At the DFT-PBEsol level, Ga$_{2}$B$_{2}$As$_{3}$Sb [P3m1] shows an average DOS within approximately ±0.2 eV of the Fermi level of 0.215 states/eV per atom.

At the r²SCAN+rVV10 level, Tl$_{3}$MnAl$_{2}$Te$_{6}$ [C2/m] shows a μ$_{0M}$ of 0.15 T and a spin polarisation P(E$_{F}$) of 79 %.

According to DFT-r2SCAN, Si3B11 [Cm] has a modulus of rigidity of 125 GPa and a Young's modulus of 302 GPa.

At the r²SCAN+U level, CrNbF$_{6}$ [P$\bar{1}$] shows a mean onsite force constant of the chromium atoms of 228 N/m, a mean onsite force constant of the niobium atoms of 518 N/m and a mean onsite force constant of the fluorine atoms of 126 N/m.

According to Eliashberg theory (on r²SCAN's linear response, with PBEsol's spin-orbit correction), Ta$_{5}$B$_{6}$ [Cmmm] has a Sommerfeld coefficient γ (r2SCAN, SOC-corrected where applicable) of 8.20 mJ/(mol K²), a superconducting transition temperature from anisotropic Eliashberg theory in r2SCAN, including any correction for spin-orbit coupling of 0.2 K, a dimensionless e-ph coupling constant of 0.35, an isotropic Migdal–Eliashberg critical temperature of 0.0 K, a λ⟨ω²⟩ (r2SCAN, with any SOC correction) of 681 meV² and a logarithmic moment ω$_{log}$ of the Eliashberg spectral function at the r2SCAN level, after any spin-orbit correction of 29.9 meV.

At the HSE06 + spin-orbit coupling level, IrSbAs [P2$_{1}$/c] shows a 600 K thermoelectric power (TEP) without doping of 442 uV/K and a 900 K thermoelectric power (TEP) without doping of 305 uV/K.

According to HSE06 + spin-orbit coupling, the In$_{0.625}$Al$_{0.375}$P/Al$_{0.25}$Ga$_{0.75}$As$_{0.75}$P$_{0.25}$ heterojunction (substrate: AlP$_{0.625}$Sb$_{0.375}$(001)) has a CBO (Al$_{0.25}$Ga$_{0.75}$As$_{0.75}$P$_{0.25}$ relative to In$_{0.625}$Al$_{0.375}$P) of -0.129 eV, a VBO (In$_{0.625}$Al$_{0.375}$P relative to Al$_{0.25}$Ga$_{0.75}$As$_{0.75}$P$_{0.25}$) of -0.499 eV, a computed bandgap of In$_{0.625}$Al$_{0.375}$P of 2.242 eV and a computed bandgap of Al$_{0.25}$Ga$_{0.75}$As$_{0.75}$P$_{0.25}$ of 1.613 eV.

At the DFT-PBEsol level, Cd3ZnSe2Te2 [R3m] (remark: doubtful: the gap is so narrow that the bands may be inverted) shows a hole effective mass (harmonic mean over directions) of 0.126 m_e.

Measurements on Mg2Si (Fm-3m) find a volume of 21.34 Å³/atom (diffraction). According to DFT-HSE06, cubic Mg$_{2}$Si has a volume of 21.2 Å^3/atom.

According to SevenNet-0 (machine-learned potential), LiFe$_{2}$IO$_{6}$ [R3] has a wavenumber of the lowest-lying optical phonon at the Brillouin zone centre (negative if imaginary) of 88.97 cm^-1.

At the DFT-r2SCAN level, Ti5Mn4Ru [P4/mmm] shows a modulus of rigidity of 70.4 GPa, a Young's modulus of 166 GPa, a ν of 0.18, a volumetric mass density of 6.68 g cm⁻³, a bulk modulus of elasticity of 85.4 GPa and a universal anisotropy index (5G_V/G$_{R}$ + K$_{V}$/K$_{R}$ − 6) of 0.11.

At the LDA+U level, TiO$_{2}$ [Pna2$_{1}$] (-1% uniaxial strain along [010]) shows an elastic strain energy of 0.228 meV per atom and a σ (uniaxial, tension positive) of -0.296 GPa.